First-principles data

DFT (r2SCAN) gives Mg2Ru2Sn (space group P4/mbm) a bare intraband plasma frequency ħω_p of 3.00 eV, a minimum Drude plasma frequency over polarization directions of 2.37 eV, a lowest volume plasmon energy E_p of 15.10 eV, a solar energy absorption of an opaque layer of 49 %, a daylight transmission at 10 nm thickness of 22 % and a width of the photon-energy range with hyperbolic dispersion of 0.00 eV.

HSE06 + SOC predicts that electrons in LaSnSbO6 (space group P312) has a thermopower S with 1e+18 carriers/cm³ at 900 K of -531 μV K⁻¹, a thermopower S with 1e+19 carriers/cm³ at 900 K of -334 μV K⁻¹ and a thermopower S with 1e+20 carriers/cm³ at 900 K of -153 μV K⁻¹.

hybrid DFT (HSE06) gives the (11-20) surface of delafossite AgFeO2 (space group R-3m) (ending in AgFeO2 over AgFeO2, from the bulk band edges) a surface electron affinity of 3.4 eV.

r2SCAN+rVV10 gives Sr6Cu3P5 (space group P42mc) a mean Sr Bader volume of 22.1 Å^3, a mean Cu Bader volume of 25.1 Å^3 and a mean P Bader volume of 39.5 Å^3.

When bulk WP2 (Cmc21) is measured, the band gap is 0 eV (a metal, no gap). DFT (r2SCAN) predicts that the (100) face of WP2 (tungsten diphosphide) (space group Cmc21) (t_film = 7.9 Å) has a calculated energy band gap of 0.0 eV.

r2SCAN+U gives CsFeCr2O8 (space group P-3) a ⟨μ_spin(Fe)⟩ including induced moments of 5 μ_B.

When GaSb (F-43m) is measured, a = 6.096 Å (zincblende, 298 K). optB86b-vdW gives GaSb (gallium antimonide) a cell length a of 6.164 angstrom.

DFT (r2SCAN) predicts that Mn8N (space group I4/mmm) has a mass density of 6.15 g/cm^3.

DFT (r2SCAN) predicts that YSc4Mg5 (space group P4/mmm) has an electric field gradient (EFG) V_zz at yttrium nuclei of -2.14 ×10²¹ V/m² and an yttrium electric field gradient (EFG) asymmetry parameter of 0.05.

r2SCAN+rVV10 predicts that Y3AsTe2 (space group Immm) has an interband part of Im ε(ω) at a photon energy of 0.5 eV of 19, an interband part of Im ε(ω) at a photon energy of 0.75 eV of 2.7, an interband part of Im ε(ω) at a photon energy of 1 eV of 5.1, an interband part of Im ε(ω) at a photon energy of 1.25 eV of 7.3, an interband part of Im ε(ω) at a photon energy of 1.5 eV of 5.6 and an interband part of Im ε(ω) at a photon energy of 2 eV of 3.1.

DFT (r2SCAN) predicts that Mg6In5Sn (space group Immm) has a stiffness coefficient c44 of 14.4 GPa, a stiffness coefficient c55 of 20.8 GPa and a stiffness coefficient c66 of 14.1 GPa.

DFT (r2SCAN) predicts that Ag4Ga2Al (space group P-1) has a number of 4d electrons per silver atom in filled states of 9.8, a normalized first moment of the occupied Ag 4d projected density of states about E_F of -5.45 eV, a number of 4s electrons per gallium atom in filled states of 1.3, a normalized first moment of the occupied Ga 4s projected density of states about E_F of -6.28 eV, a number of 4p electrons per gallium atom in filled states of 2.4 and a normalized first moment of the occupied Ga 4p projected density of states about E_F of -3.84 eV.